The first ionization energy of rhenium is 7.83 eV. Tables give the first ionization energy of palladium as 8.34 eV. The first ionization energy of germanium is 7.90 eV. What is the first ionization energy of fluorine? It is 17.42 eV. Dysprosium's first ionization energy is 5.94 eV. The first ionization energy of the chromium atom is 6.77 eV. Tables give the first ionization energy of molybdenum as 7.09 eV. The measured first ionization energy of holmium is 6.02 eV. Krypton's first ionization energy is 14.00 eV. The measured first ionization energy of argon is 15.76 eV.